Simulation summary

[DFT (PBEsol)] CsCl-type AlRu: V/N = 13.2 Å³/atom; vs experiment: volume = 13.39 Å³/atom (diffraction)
[DFT (LDA)] Al2As2GaSb (I-4m2): min. optical phonon freq. at Γ (imag. as negative) = 65.30 cm⁻¹
[r²SCAN+rVV10] chrisstanleyite (Ag2Pd3Se4): ρ = 8.22 g/cm³, E_hull (compound itself excluded from the hull) = -21 meV per atom, atomization energy per atom = 3.70 eV atom⁻¹, total DOS at the Fermi energy = 0.08 per eV per atom
[self-consistent phonons (a learned potential corrected by r²SCAN, on DFT's structure as the potential relaxed it when warm)] Sn2Re6Se11 (R-3c), temperature: 300: lowest static phonon frequency in the supercell at 300 K (SCPH, r2SCAN-corrected potential) = 9 cm⁻¹, lowest static phonon frequency among unit-cell-doubling modes at 300 K from SCPH using an r²SCAN-corrected interatomic potential = 9 cm⁻¹, static-limit frequency of the softest q = 0 optical phonon at 300 K from SCPH with a machine-learned force field corrected to r²SCAN = 16 cm⁻¹, static ω of the lowest optical phonon at Γ (if polar, T = 300 K, SCPH, r²SCAN-corrected ML potential) = 16 cm⁻¹, anharmonicity score σ^A at 300 K from SCPH using an r2SCAN-corrected MLIP = 0.19, SCPH atomic volume at 300 K using an r2SCAN-corrected potential = 23.05 Å³/atom
[DFT (PBEsol)] beta-cristobalite SiO2 (I-42d), -2% uniaxial strain along [001]: average electron effective mass = 0.55 m₀; vs experiment: SiO2 (amorphous): electron mass = 0.5 m_e (film, tunnelling effective mass, thermally grown thin oxide, Fowler-Nordheim tunnelling)
[DFT (r2SCAN)] CsCl-type AuLu: rigidity modulus = 41 GPa, modulus of elasticity = 109 GPa
[DFT (PBEsol)] rhombohedral antimony, -1.5% biaxial strain parallel to (10-10): V/N = 29.3 Å³/atom; vs experiment: unstrained Sb (R-3m): volume = 30.14 Å³/atom (diffraction)
[self-consistent phonons (a learned potential corrected by r²SCAN+rVV10, on DFT's structure as the potential relaxed it when warm)] As2PdRb2 (Cmcm), temperature: 600: dynamical stabilization temperature (SCPH, r2SCAN-corrected potential) = 0.0 K
[r²SCAN+rVV10] In3RbS4 (I422): ρ = 4.50 g/cm³, E_hull (compound itself excluded from the hull) = 90 meV per atom, atomization energy per atom = 3.49 eV atom⁻¹
[r²SCAN+rVV10] As3Mn2RbZn2 (P4mm): ρ = 5.19 g/cm³, E_hull (compound itself excluded from the hull) = -8 meV per atom, atomization energy per atom = 3.01 eV atom⁻¹
[DFT (r2SCAN)] Ag (silver): average band velocity magnitude at E_F = 14.66 10⁵ m/s
[DFT (PBE)] CeIn3Rh4 (Cmmm): ρ = 10.34 g/cm³, E_hull (compound itself excluded from the hull) = 6 meV per atom, atomization energy per atom = 4.79 eV atom⁻¹, total DOS at the Fermi energy = 0.94 per eV per atom
[DFT (r2SCAN)] AuCuIn2 (P-3m1): heat of formation = -0.16 eV atom⁻¹
[HSEsol] ordered Mg0.75Zn0.25Te (P-43m): net magnetic moment μ = 0.00 μ_B/atom
[DFT (PBEsol)] LiF (lithium fluoride): computed min. direct gap = 9.088 eV; vs experiment: band gap = 13.6 eV (NaCl structure)
[an optimally tuned hybrid (PBE-based, with a spin-orbit correction)] Li2LuO4Sc (P2/c): min. direct gap minus E_g (optimally tuned hybrid DFT) = 0.00 eV
[DFT (PBEsol)] ordered Hf0.5Ti0.5C (P4/nmm): ρ(300 K) = 20.4 μΩ cm
[DFT (r2SCAN)] As2Fe2Ni3Rb (R-3m): rigidity modulus = 22 GPa, modulus of elasticity = 61 GPa
[r²SCAN+rVV10] Nd3(OH)9·4H2O (P21/m): ρ = 3.92 g/cm³, E_hull (compound itself excluded from the hull) = 10 meV per atom
[DFT (r2SCAN)] MnRh2V (Fm-3m): ρ = 9.34 g/cm³, atomization energy per atom = 5.12 eV atom⁻¹, total DOS at the Fermi energy = 0.71 per eV per atom
[r²SCAN+rVV10] KAgO (Cmme): V/N = 19.4 Å³/atom; vs experiment: KAgO (I-4m2): volume = 22.34 Å³/atom (diffraction)
[DFT (r2SCAN)] L10 GaTi: density of states within about 0.2 eV of the Fermi energy = 0.618 states/eV per atom, average band velocity magnitude at E_F = 4.704 10⁵ m/s, Hill shear modulus = 79.56 GPa, Young's modulus (Voigt–Reuss–Hill average) = 197.5 GPa, second-order elastic constant C11 = 216.2 GPa, second-order elastic constant C12 = 71.15 GPa
[DFT (PBEsol)] alpha-lithium nitride, [0001] axis strained uniaxially by +1%: elastic strain energy = 0.316 meV per atom, uniaxial stress σ (positive in tension) = 1.413 GPa
[hybrid DFT (HSE06)] BaPtCl6 (barium hexachloroplatinate) (F-43m): computed bandgap energy = 3.01 eV